According to lab measurements, Ca2NiWO6 (P21/c, 20 atoms per cell, diffraction) has a cell volume of 230.1 Å³. According to lab measurements, NdHg (A2, ordered as B2, Pm-3m, 2 atoms per cell) has a cell volume of 53.58 Å³.